* cesium sodium hafnium telluride Cs2Na2HfTe4 (C222): HSE06+BSE binding energy of the first direct exciton 0.974 eV, lowest optically allowed excitonic transition energy 2.233 eV
* GeO8Zr3 (P-43m): G0W0+BSE binding energy of the first direct exciton 0.796 eV, lowest optically allowed excitonic transition energy 4.987 eV, index of refraction n at a wavelength of 589 nm accounting for electron-hole attraction 2.240
* calcium bismuth titanium oxide CaBi2TiO6 (R3), under 6 GPa: HSE06+BSE binding energy of the first direct exciton 0.400 eV, lowest optically allowed excitonic transition energy 3.672 eV, index of refraction n at a wavelength of 589 nm accounting for electron-hole attraction 2.737
* quartz-type GeO2, uniaxially strained by +0.75% along [1-100]: HSE06+BSE binding energy of the first direct exciton 0.769 eV, index of refraction n at a wavelength of 589 nm accounting for electron-hole attraction 1.771 [lab value: unstrained GeO2 (quartz, P3121): refractive index = 1.735]
* scandium tungsten oxide Sc6WO12 (R-3), lattice parameters set to Ti6WO12 values: HSE06+BSE binding energy of the first direct exciton 0.778 eV, lowest optically allowed excitonic transition energy 4.168 eV, index of refraction n at a wavelength of 589 nm accounting for electron-hole attraction 2.329
* COS (R3m), at 3 GPa: HSE06+BSE binding energy of the first direct exciton 2.892 eV, lowest optically allowed excitonic transition energy 4.928 eV, index of refraction n at a wavelength of 589 nm accounting for electron-hole attraction 1.941 [lab value: COS (R3m): refractive index = 1.574 (film, at 670 nm, 50 K, two-angle laser interferometry)]
* Ba2S6SiSn (C2): HSE06+BSE binding energy of the first direct exciton 0.540 eV, reflectance (589 nm) 17.18 %, n(589 nm) 2.416
* CsO3I (R3m): HSE06+BSE binding energy of the first direct exciton 0.904 eV, lowest optically allowed excitonic transition energy 3.658 eV, index of refraction n at a wavelength of 589 nm accounting for electron-hole attraction 1.949